Simulation summary

| Formula | Space group | Case | experimental value | Method | Result |
|---|---|---|---|---|---|
| C2 Ca1 Fe2 | No. 139 | at 6 GPa | - | PBEsol+DMFT | electronic specific heat coefficient 6.255 mJ/(mol K²) |
| AlB2-type NbB2 | - | +3.6% biaxial strain in the (10-10) plane, other dimensions held | NbB2 (P6/mmm): Sommerfeld coefficient 2.22 mJ/(mol K²) (roughly, below 10 K, by relaxation calorimetry, on a polycrystal) | PBEsol+DMFT | electronic specific heat coefficient 2.961 mJ/(mol K²) |
| (110) Er1 Pd2 Sn1 surface | No. 225 | 4.7 Å film | - | PBEsol+DMFT | electronic specific heat coefficient 4.136 mJ/(mol K²) |
| Fe5 Sc1 | No. 216 | - | - | r2SCAN | E above hull 42 meV/atom; energy of cohesion 4.60 eV/atom; N(EF) 0.55 per eV per atom; γ_bare 7.80 mJ/(mol K²); D_calc 6.75 g cm⁻³ |
| Ag1 Ga1 Mg2 Zn1 | No. 11 | - | - | r2SCAN | E above hull 59 meV/atom; energy of cohesion 2.24 eV/atom; N(EF) 0.26 per eV per atom; γ_bare 3.05 mJ/(mol K²); D_calc 5.36 g cm⁻³ |
| C5 Si4 Sn1 | No. 82 | - | - | PBEsol | lowest zone-centre optic mode frequency (negative when imaginary) 224.1 cm-1; average ε∞ 7.791; isotropically averaged linear thermal expansion coefficient (TEC) at 300 K 2.681 ppm/°C; Gruneisen gamma at 300 K 0.751; constant-pressure heat capacity (Cp) at 300 K 147.1 J/(mol K); S(298.15 K) 106.7 J/(mol K) |
| Al4 Ca1 Ga3 | No. 123 | - | - | r2SCAN | E above hull 58 meV/atom; energy of cohesion 3.32 eV/atom; N(EF) 0.19 per eV per atom; γ_bare 3.52 mJ/(mol K²); D_calc 3.80 g cm⁻³ |
| CeRhIrGe2 | P4/nmm | - | - | r2SCAN | E above hull 0.0 meV/atom; energy of cohesion 5.76 eV/atom; N(EF) 0.66 per eV per atom; γ_bare 7.75 mJ/(mol K²); D_calc 10.55 g cm⁻³; energy of formation including the spin-orbit interaction -0.902 eV/atom |
| (100) paramontroseite VO2 surface | - | 4.6 Å film | - | PBEsol+DMFT | electronic specific heat coefficient 21.780 mJ/(mol K²) |
| Al2Ir | Pmmm | - | - | PBEsol | lowest zone-centre optic mode frequency (negative when imaginary) 70.50 cm-1; isotropically averaged linear thermal expansion coefficient (TEC) at 300 K 10.69 ppm/°C; Gruneisen gamma at 300 K 2.164; constant-pressure heat capacity (Cp) at 300 K 68.94 J/(mol K); S(298.15 K) 85.98 J/(mol K) |
| La1 Rh8 Sr3 | No. 160 | - | - | r2SCAN | E above hull 2 meV/atom; energy of cohesion 4.80 eV/atom; N(EF) 0.99 per eV per atom; γ_bare 28.0 mJ/(mol K²); D_calc 8.97 g cm⁻³ |
| Te5 Ti1 | No. 63 | - | - | a learned potential, harmonic, on a structure that the potential relaxed and DFT didn't | ω_upper/ω_lower of the lowest phonon gap (MLIP, 1 if none) 1.09; MLIP zero-point energy E_ZPE 22.7 meV/atom; vibrational entropy at 298 K from a machine-learning potential 255.0 J/(mol K) |